Simulation summary

| formula | space group | system | method | remark | result | measured |
|---|---|---|---|---|---|---|
| NiIr2 | Immm | - | r2SCAN | - | elastic constant (C44) 194 GPa; elastic constant (C55) 126 GPa; elastic constant (C66) 220 GPa | - |
| Ta2Rh9Zn | P4/mmm | - | r2SCAN | - | formation energy -0.48 eV per atom | - |
| CsRb2O | C2/c | - | r2SCAN+rVV10 | - | nearest neighbours (Rb–O) 2.73 Å; nearest neighbours (Cs–O) 2.98 Å | - |
| YSc4As5 | Immm | - | r2SCAN | - | elastic constant (C11) 165 GPa; elastic constant (C12) 33.5 GPa; elastic constant (C13) 68.8 GPa; elastic constant (C22) 197 GPa; elastic constant (C23) 33.9 GPa; elastic constant (C33) 164 GPa | - |
| TiVN2 | Fd-3m | double counting: following, bands: r2scan, kelvin: 600 | r2SCAN+DMFT at 600 K, paramagnetic | - | paramagnet's gap by DMFT 0.0 eV | - |
| In2Al2PAs3 | Pmm2 | Sn replacing In (next to 4 As), sublattice concentration 1/8 | optB88-vdW | - | calculated widest gap near the Fermi level 0.438 eV; calculated gap between filled and empty levels 0.000 eV | - |
| antiperovskite Co3InN | - | - | r2SCAN | - | electrons per atom (filled shells, Co 3d) 7.8; band centre from the Fermi level (filled shells, Co 3d) -2.30 eV; electrons per atom (filled shells, In 5s) 1.2; band centre from the Fermi level (filled shells, In 5s) -7.42 eV; electrons per atom (filled shells, In 5p) 2.4; band centre from the Fermi level (filled shells, In 5p) -4.15 eV | - |
| PtGeS4 | P2/m | - | r2SCAN+rVV10 | - | hole density of states mass 2.4 m_e; effective density of valence states at 300 K 9.2e+19 per cm³; distance to the next valence band 0.03 eV | - |
| Ra(OH)Cl·2H2O | P4/nmm | - | r2SCAN+rVV10 | - | formation energy -1.60 eV per atom | - |
| Y2HfSi | P4/nmm | - | r2SCAN | - | density 6.22 g/cm³; energy above competing phases 84 meV/atom; cohesive energy 5.29 eV/atom; states at Fermi level 0.78 per eV per atom | - |
| La2CoF8 | C2/m | - | r2SCAN+U | - | site moments (Co) 2.60 μB | - |
| Zr2CoSi | Amm2 | - | r2SCAN | - | mean Bader basin volume (Zr) 15.0 Å³; mean Bader basin volume (Co) 18.8 Å³; mean Bader basin volume (Si) 21.2 Å³ | - |
| CaSc2Ag3 | P4/mmm | - | r2SCAN | - | bulk modulus 67 GPa | - |
| Fr5InTe4 | I222 | - | r2SCAN+rVV10 | - | formation energy -1.06 eV per atom | - |
| Pd5Au3 | Cmmm | - | PET-MAD-S 1.6 (machine-learned potential) | - | elastic Debye temperature 212.1 K | - |
| neodymium tungstate | C2/c | - | r2SCAN | - | electron mass (at 13° from [10−1]) 1.4 m_e; electron mass (along b) 2.2 m_e; electron mass (at 11° from [101]) 2.7 m_e | - |
| LaNi2Al3 | P6/mmm | - | rMS-RPBEl | - | volume 17.0 Å³ per atom | LaNi2Al3 (Cmcm): volume 17.06 Å³/atom (diffraction) |
| CaMg2Al6O12 | P-6 | - | r2SCAN | - | hole mass (in the ab plane) 9.5 m_e; hole mass (along c) 4.8 m_e | - |
| half-Heusler ScNiBi | - | hole transport | r2SCAN + SOC | The undoped crystal's own electrons and holes change the coefficient by 10 μV/K or more up to 10¹⁸ per cm³ at 300 K, up to 10²⁰ at 600 K and up to 10²⁰ at 900 K, and the second set's often at heavier doping and lower temperature too. Those values, of which some even have their sign reversed, hang on the gap, and on giving electrons and holes the same relaxation time. HSE06 gives these bands a gap of 0.18 eV | Seebeck coefficient at 600 K (doping 1e+18 per cm³) 17 μV/K; Seebeck coefficient at 600 K (doping 1e+19 per cm³) 83 μV/K; Seebeck coefficient at 600 K (doping 1e+20 per cm³) 182 μV/K; Seebeck coefficient at 600 K (doping 1e+21 per cm³) 63 μV/K | - |
| ScGeBiTe4 | - | ultrathin sheet, biaxially strained in plane by +1.5% | WC | - | calculated band gap 0.81 eV | - |
| Zr3Ti3Zn2Si | P-62m | - | r2SCAN+SOC | - | density of states within about 0.2 eV of the Fermi level 1.277 states/eV per atom | - |
| RbTlGeS3 | C2/m | - | r2SCAN+rVV10 | - | band centre from the valence band top (filled shells, Ge 4s) -9.87 eV; electrons per atom (filled shells, Ge 4p) 2.2; electrons per atom (filled shells, S 3p) 4.7; band centre from the valence band top (filled shells, S 3p) -2.02 eV | - |
| ZrFe4Sb | F-43m | - | r2SCAN | - | plasma frequency 1.35 eV; rms Fermi velocity 2.29 ×10⁵ m/s; resistivity times mean free path 67.4 ×10⁻¹⁶ Ω m²; spin polarisation of current -50 % | - |
| La3SnN2 | I4/mmm | - | SCAN | - | density of states within about 0.2 eV of the Fermi level 0.515 states/eV per atom | - |